Simulation summary

crystal, symmetry, theory, average linear thermal expansion coefficient at 300 K [ppm/K], Gruneisen gamma at 300 K, heat capacity at constant pressure (300 K) [J/(mol K)], entropy S at T = 298.15 K [J/(mol K)], measured
zincblende SnC, "F-43m, No. 216", DFT-r2SCAN, 4.097, 0.889, 36.78, 39.56, -
rock-salt CaO, Fm-3m, DFT-r2SCAN, 10.95, 1.544, 42.42, 39.08, "linear thermal expansion coefficient = 13.8 10⁻⁶/K (cubic, 293 to 1273 K), Grüneisen parameter = 1.35 (300 K), heat capacity = 42.8 J/(mol K) (lime, 298 K), standard entropy = 9.5 cal/(mol K) (cubic)"
SnGe2SiO8, "Immm, No. 71", DFT-r2SCAN, 5.844, 1.419, 202.3, 161.5, -
B2 YZn, Pm-3m, DFT-PBEsol, 12.15, 1.271, 50.64, 84.08, -
rocksalt SnP, -, DFT-r2SCAN, 16.15, 2.135, 49.46, 70.86, -
thortveitite-type In2Si2O7, -, DFT-r2SCAN, 2.263, 0.490, 186.0, 181.8, -
rock-salt GaN, Fm-3m, DFT-r2SCAN, 11.66, 2.459, 40.48, 38.36, "GaN (P63mc): heat capacity = 35.2 J/(mol K), standard entropy = 36.5 J/(mol K) (powder, 298 K, heat-capacity calorimetry); GaN (hexagonal, P63mc): linear thermal expansion coefficient = 5.59 10⁻⁶/K"
Ti3VC4, "Pm-3m, No. 221", DFT-r2SCAN, 6.841, 1.916, 141.12, 106.96, -